| Compound | Space group | System | Theory | Calculated band-gap energy [eV] | experiment |
|---|---|---|---|---|---|
| Ga3Ir2La | Cmcm | - | HSE06 | 0.0 | - |
| SnCd2GeAs2Sb2 | P1 | constrained to the Cd2SnPbAs2Sb2 lattice | SCAN | 0.0 | - |
| RbCsTeSe | P3m1 | - | HSE06 | 1.5 | - |
| A15 RhCr3 | - | (001) biaxial strain, ε = -0.5% | LDA | 0.0 | unstrained RhCr3 (A15, Pm-3n): band gap 0 eV (a metal, no gap) |
| Na2O2Cl | C2/m | - | HSE06 | 2.2 | - |
| Ti4MgN2S | P-6m2 | - | HSE06 | 0.0 | - |
| Pd6Mg2B | P4/mmm | - | r2SCAN | 0.0 | - |
| C3H3AgN2O3S | P2_1/c | - | HSE06 | 4.9 | - |
| C7H7NO4 | Pna2_1 | - | HSE06 | 3.1 | - |
| Cr4Bi3YO12 | Pm | - | r²SCAN+U | 2.6 | - |
| chalcopyrite MgSiAs2 | I-42d | - | HSE06 | 1.8 | optical gap 1.83 eV (at an unstated temperature) |
| UTlLiTe3 | Cmcm | - | HSE06 | 1.6 | - |
| IrInBa2O6 | Fm-3m | - | HSE06 | 1.3 | - |
| EuMo6Se8 | R-3 | - | r2SCAN | 0.0 | - |
| ZnSe | - | uniaxial [111] strain of -1.5% | r2SCAN | 1.8 | unstrained ZnSe (F-43m): band gap 2.69 eV |
| C12H8B2I2 | C2/m | - | HSE06 | 2.4 | - |